DFT results

| compound | space group | case | functional | volume [Å³ per atom] | experiment |
|---|---|---|---|---|---|
| Co2As (cobalt arsenide) | I4/mmm | - | DFT-LDA | 12.2 | Co2As (P-62m): volume 12.40 Å³/atom (diffraction) |
| intermetallic La2Ag2Al3 | Cmcm | - | r2SCAN meta-GGA | 23.6 | - |
| TiMoSi2C4 | P3m1 | 12 GPa | PET-OMat-S (machine-learned potential) | 11.2 | - |
| intermetallic MoZn3 | I4/mmm | - | r2SCAN meta-GGA | 14.3 | - |
| Ta2Se (tantalum selenide) | P-3m1 | - | vdW-DF-cx | 19.4 | Ta2Se (P4/nmm): volume 18.67 Å³/atom (diffraction) |
| YFe4Ge2 (yttrium iron germanide) | P42/mnm | - | PET-OMat-S (machine-learned potential) | 13.8 | - |
| intermetallic CaMn2Co5 | Cmcm | - | r2SCAN meta-GGA | 15.2 | - |
| FeIr3 | Pm-3m | +1.5% biaxial strain in the (111) plane | DFT (PBEsol) | 13.7 | - |
| Hf2CN | I41/amd | - | r2SCAN meta-GGA | 12.0 | - |
| zincblende CdO | - | - | HSE06 hybrid DFT | 16.5 | CdO (Fm-3m): volume 12.94 Å³/atom (diffraction) |
| SrTe3O8 | C2/c | - | HSE06 hybrid DFT | 14.7 | SrTe3O8 (P42/m): volume 13.15 Å³/atom (295 K, diffraction) |
| Mg3TiPd4SbTe3 | P-43m | - | r2SCAN meta-GGA | 21.1 | - |
| Li2TlAlSe4 (lithium thallium aluminum selenide) | I-4 | - | r²SCAN+rVV10 | 24.8 | - |
| PbTiWO6 | P21/c | - | r2SCAN meta-GGA | 12.4 | - |
| LaScTe2 (lanthanum scandium telluride) | R3m | - | r²SCAN+rVV10 | 29.3 | - |
| Zn3Si (zinc silicide) | Pmm2 | - | DFT (PBEsol) | 14.7 | - |